Calculated properties

According to PBEsol, Cd2ZnBeSeTe3 in Amm2 has a polycrystalline longitudinal elastic wave velocity v_l of 3.703 km s⁻¹, a S-wave velocity of the polycrystalline material of 1.914 km s⁻¹ and a Debye temperature Θ_D from the average sound velocity of 210.6 K.

According to MACE-MPA-0 (machine-learned potential), C15 Ni2Lu has a polycrystalline longitudinal elastic wave velocity v_l of 4.084 km s⁻¹, a S-wave velocity of the polycrystalline material of 2.129 km s⁻¹ and a Debye temperature Θ_D from the average sound velocity of 288.9 K. Experimentally, Ni2Lu (F-43m) has a Debye temperature of 278 K (polycrystal, calorimetric, Cp/T against T² below 4 K).

According to HISS, V3TaC4 in Pm-3m has a polycrystalline longitudinal elastic wave velocity v_l of 9.093 km s⁻¹, a S-wave velocity of the polycrystalline material of 5.531 km s⁻¹ and a Debye temperature Θ_D from the average sound velocity of 866.4 K.

At the PET-OMat-S (machine-learned potential) level, GaCoOsZr in F-43m (on the lattice of ZrFeCoGa) shows a polycrystalline longitudinal elastic wave velocity v_l of 5.727 km s⁻¹, a S-wave velocity of the polycrystalline material of 2.801 km s⁻¹ and a Debye temperature Θ_D from the average sound velocity of 390.6 K.

According to PET-OMat-S (machine-learned potential), Mn3Si in Pm-3n has a polycrystalline longitudinal elastic wave velocity v_l of 7.040 km s⁻¹, a S-wave velocity of the polycrystalline material of 4.090 km s⁻¹ and a Debye temperature Θ_D from the average sound velocity of 607.8 K.

At the PBEsol level, Zn3MgCd2Te6 in P1 shows a polycrystalline longitudinal elastic wave velocity v_l of 3.524 km s⁻¹, a S-wave velocity of the polycrystalline material of 1.795 km s⁻¹ and a Debye temperature Θ_D from the average sound velocity of 191.1 K.

At the PBEsol level, Ga3PtY2 in Cm shows a polycrystalline longitudinal elastic wave velocity v_l of 4.517 km s⁻¹, a S-wave velocity of the polycrystalline material of 2.505 km s⁻¹ and a Debye temperature Θ_D from the average sound velocity of 309.4 K.

At the PBEsol level, CoSi (cobalt monosilicide) in C2/m shows a polycrystalline longitudinal elastic wave velocity v_l of 7.482 km s⁻¹, a S-wave velocity of the polycrystalline material of 4.055 km s⁻¹ and a Debye temperature Θ_D from the average sound velocity of 613.2 K. As measured, CoSi (phase not stated) has a Debye temperature of 625 K (from elastic constants, calculated from measured elastic constants).

At the MACE-MPA-0 (machine-learned potential) level, VAu3 in Pm-3m (on the lattice of VPt3) shows a polycrystalline longitudinal elastic wave velocity v_l of 4.538 km s⁻¹, a S-wave velocity of the polycrystalline material of 1.939 km s⁻¹ and a Debye temperature Θ_D from the average sound velocity of 263.9 K.

At the PET-MAD-S 1.6 (machine-learned potential) level, TiTaNbIr in F-43m shows a polycrystalline longitudinal elastic wave velocity v_l of 4.466 km s⁻¹, a S-wave velocity of the polycrystalline material of 2.255 km s⁻¹ and a Debye temperature Θ_D from the average sound velocity of 296.8 K.

At the PBEsol level, Ni7Pt3Fe2 in C2/m shows a polycrystalline longitudinal elastic wave velocity v_l of 5.422 km s⁻¹, a S-wave velocity of the polycrystalline material of 2.908 km s⁻¹ and a Debye temperature Θ_D from the average sound velocity of 424.2 K.

At the PBEsol level, SnGa3Ba2 in Pmm2 shows a polycrystalline longitudinal elastic wave velocity v_l of 3.839 km s⁻¹, a S-wave velocity of the polycrystalline material of 2.361 km s⁻¹ and a Debye temperature Θ_D from the average sound velocity of 251.8 K.

At the PBEsol level, RuNiSrSiGe in C2221 shows a polycrystalline longitudinal elastic wave velocity v_l of 5.155 km s⁻¹, a S-wave velocity of the polycrystalline material of 3.083 km s⁻¹ and a Debye temperature Θ_D from the average sound velocity of 392.0 K.

At the PBEsol level, InAgMgCaSe4 in I-4 shows a polycrystalline longitudinal elastic wave velocity v_l of 3.606 km s⁻¹, a S-wave velocity of the polycrystalline material of 1.403 km s⁻¹ and a Debye temperature Θ_D from the average sound velocity of 154.8 K.

At the PET-OMAD-S (machine-learned potential) level, B1 tantalum monocarbide shows a polycrystalline longitudinal elastic wave velocity v_l of 5.934 km s⁻¹, a S-wave velocity of the polycrystalline material of 3.267 km s⁻¹ and a Debye temperature Θ_D from the average sound velocity of 488.4 K. In the lab, TaC (Fm-3m) shows a Debye temperature of 590 K (rock salt, powder, calorimetric, specific heat).

According to MACE-MPA-0 (machine-learned potential), Nb3Co in Fm-3m has a polycrystalline longitudinal elastic wave velocity v_l of 5.941 km s⁻¹, a S-wave velocity of the polycrystalline material of 2.753 km s⁻¹ and a Debye temperature Θ_D from the average sound velocity of 365.0 K.